At the HSE06+D3(BJ) level, YFClI (R3m) (remark: doubtful) shows an orientationally averaged effective hole mass (harmonic average) of 0.618 mₑ.

At the r2SCAN level, the InIr2Nb2Sb(001) surface (I-42d) (top layer half a plane of Ir, then Nb2InSb, from the bulk band edges) shows a surface electron affinity (EA) of 3.96 eV.

According to r²SCAN+rVV10, Cd2CaK2S4 (C2/m) has an average electron effective mass of 0.32 mₑ.

At the PET-OMat-S (machine-learned potential) level, MoSnGe2 (Pmc21) (in the SnPbGe2 lattice) shows a lowest zone-center optical phonon frequency (negative if imaginary) of 40.55 1/cm.

In experiments on SnTl2S3 (C2/m), the volume is 27.15 Å³/atom (diffraction). According to HSEsol, SnTl2S3 (C2/m) has an atomic volume of 27.0 A^3/atom.

According to PBEsol, TiRuIrSn (Imm2) has a DOS within ~0.4 eV of EF of 0.369 states/eV per atom, a VRH shear modulus G of 98.94 GPa, a Hill-averaged Young's modulus of 259.8 GPa, a Poisson's ratio (Hill) of 0.313, a polycrystalline longitudinal sound velocity of 5.404 km s⁻¹ and an aggregate shear-wave velocity VS of 2.821 km s⁻¹.

At the r²SCAN+U+rVV10 level, Fe2PbKBr8 (C2/m) shows a magnetic moment per atom of 0.00 Bohr magnetons per atom.

At the HSE06 level, the ZnCdBa2O2S2(11-20) surface (P3m1) (10.2 Å thick film) shows a computed smallest direct gap of 3.359 eV.

At the r2SCAN level, PdMoTi3 (Cmcm) shows a Pd quadrupolar coupling constant CQ (absolute value) of 43.8 MHz and a position of the highest-frequency peak in the palladium NQR spectrum of 13.0 MHz.

According to r²SCAN+U, the (121) surface of ScRhV2O8 (Pnnm) (on: cation) has a H2O adsorption energy at a metal or metalloid cation site of -1.83 eV, a NH3 adsorption energy at a metal or metalloid cation site of -2.53 eV and a H2O adsorption energy minus NH3 adsorption energy on a metal/metalloid cation of 0.70 eV.

According to LDA, the (001) surface of TiWSi (Pnma) (8.0 Å film) has a DOS within ~0.2 eV of EF of 0.635 states/eV per atom.

At the r2SCAN level, LiLuCuAl (F-43m) shows a formation energy per atom of -0.35 eV per atom.

At the r²SCAN + SOC level, holes in Ba3Bi2O6 (I4/mmm) (remark: The undoped crystal's own electrons and holes change the coefficient by 10 μV/K or more up to 10¹⁸ per cm³ at 600 K and up to 10¹⁹ at 900 K, and the second set's often at heavier doping and lower temperature too. Those values hang on the gap, and on giving electrons and holes the same relaxation time. r2SCAN usually makes a gap too narrow. HSE06 gives these bands a gap of 1.00 eV) shows a maximum power factor divided by relaxation time at 300 K of 5.7 ×10¹⁰ W/(m K² s), a maximum power factor divided by relaxation time at 600 K of 11 ×10¹⁰ W/(m K² s) and a maximum power factor divided by relaxation time at 900 K of 15 ×10¹⁰ W/(m K² s).

According to r2SCAN, SrCuScSe2S (Cmcm) has an average ħω_LO of 31 meV.

According to HSE06, Ag5W (R32) has a lowest zone-center optical phonon frequency (negative if imaginary) of 51.01 1/cm.

At the r2SCAN level, InVTiC (P-6m2) shows an EFG Vzz (Ti) of 3.16 ×10²¹ V/m², an EFG asymmetry parameter η at the Ti site of 0.00, a Ti quadrupolar coupling constant CQ (absolute value) of 18.9 MHz, a position of the highest-frequency peak in the titanium NQR spectrum of 4.05 MHz, an EFG Vzz (V) of 1.20 ×10²¹ V/m² and an EFG asymmetry parameter η at the V site of 0.00.

Experiment gives Nd2Te3 (phase not stated) a formation enthalpy of -190 kcal/mol (298 K). According to r²SCAN-L, Nd2Te3 (Pnma) has a formation energy per atom of -1.66 eV per atom.

Experiment gives InCuSe2 (I-42d) a band gap of 1.04 eV (chalcopyrite, 300 K). At the HSE06 level, alpha-InCuSe2 shows a computed bandgap of 0.76 eV.

According to the Bethe-Salpeter equation (on r²SCAN's bands), ZnRbBr3 (Cmc21) (gap: HSE06) has a Bethe-Salpeter binding energy Eb of the first singlet exciton of 0.615 eV, a first bright exciton energy above S1 of 0.000 meV, a splitting between the lowest singlet and the first non-dark singlet of 0.000 meV, a first bright exciton's total oscillator strength of 1.76 per nm³, a f_osc (first bright exciton, optimal polarization) of 5.3 per nm³ and an E(S1) − E(T1) of 294.9 meV.

At the r2SCAN level, AuPd3Y4 (Pmm2) shows a real part of the dielectric constant at a wavelength of 633 nm of -3.5 and an ε2 at 633 nm of 14.

At the r2SCAN level, Gd3BiO7 (P-1) (at 300 K) shows a lattice heat conductivity of 3.2 W/(m·K), a κL (isotopically pure) of 3.2 W/(m·K), a phonon thermal conductivity for a grain size of 100 nm of 2.2 W/(m·K), a phonon thermal diffusivity Dph of 1.4 mm²/s, a CV of 2.37 MJ/(m³ K) and a heat-capacity-weighted relative anharmonic linewidth (% of phonon frequency) of 3.2.

At the HSE06 level, an Y atom occupying a La lattice site neighboring a Zr atom occupying a La lattice site (Y_{La}–Zr_{La}) in hexagonal La2O3 (P-3m1) shows a (1+/1-) charge transition level above the VBM of 4.76 eV and a (1+/1-) charge transition level below the CBM of 0.55 eV.

At the HSE06 + SOC level, marcasite-type RuSb2 shows a ratio of electrical conductivity to relaxation time at 300 K without doping of 0.00011 ×10¹⁸ per Ω m s, a ratio of electrical conductivity to relaxation time at 600 K without doping of 0.051 ×10¹⁸ per Ω m s and a ratio of electrical conductivity to relaxation time at 900 K without doping of 0.55 ×10¹⁸ per Ω m s.

According to r²SCAN + SOC, electron carriers in Ba3SiO (Imma) (remark: The undoped crystal's own electrons and holes change the coefficient by 10 μV/K or more up to 10¹⁸ per cm³ at 300 K, up to 10¹⁹ at 600 K and up to 10²⁰ at 900 K, and the second set's often at heavier doping and lower temperature too. Those values hang on the gap, and on giving electrons and holes the same relaxation time. r2SCAN usually makes a gap too narrow. HSE06 gives these bands a gap of 0.34 eV) has a 300 K Seebeck coefficient when doped to 1e+18 carriers per cubic centimeter of -363 μV K⁻¹, a 300 K Seebeck coefficient when doped to 1e+19 carriers per cubic centimeter of -213 μV K⁻¹, a 300 K Seebeck coefficient when doped to 1e+20 carriers per cubic centimeter of -98 μV K⁻¹ and a 300 K Seebeck coefficient when doped to 1e+21 carriers per cubic centimeter of -33 μV K⁻¹.

According to r2SCAN, AlPtY4 (F-43m) has a free-carrier plasma frequency of 1.65 eV, a Fermi velocity vF (rms) of 1.70 ×10⁵ m/s and a λ × ρ0 of 33.1 ×10⁻¹⁶ Ω m².

At the r²SCAN+rVV10 level, Tl3IBr4 (Pmmn) shows a centre of gravity of the occupied Br 4p states with respect to the top of the valence band of -1.99 eV.

At the PBEsol level, the MgSi4C4O(0001) surface (P3m1) (remark: may be polar) shows an E_surf of 2.41 J/m².

According to r2SCAN, Ba2BiMgO6 (Fm-3m) has a total DOS at the Fermi energy calculated with SOC of 0.55 per eV per atom.

According to r²SCAN+rVV10, Tl3Pu2SnTe6 (C2/m) has a formation energy per atom of -0.78 eV per atom.

At the r2SCAN level, InLa3O6 (Cmc21) (remark: signs depend on the cell's orientation) shows a piezoelectric strain constant d15 of 7.7 pC/N, a piezoelectric strain constant d24 of 9.8 pC/N, a piezoelectric strain constant d31 of -1.1 pC/N, a piezoelectric strain constant d32 of 0.3 pC/N and a piezoelectric strain constant d33 of 1.2 pC/N.

At the r2SCAN level, Ni6FeMn (P4/mmm) shows an interband ε2 at 0.5 eV of 12, an interband ε2 at 0.75 eV of 24, an interband ε2 at 1 eV of 18, an interband ε2 at 1.25 eV of 29, an interband ε2 at 1.5 eV of 36 and an interband ε2 at 2 eV of 29.

According to r2SCAN, RhMnBaAs2 (I-4m2) has a computed bandgap of 0.00 eV.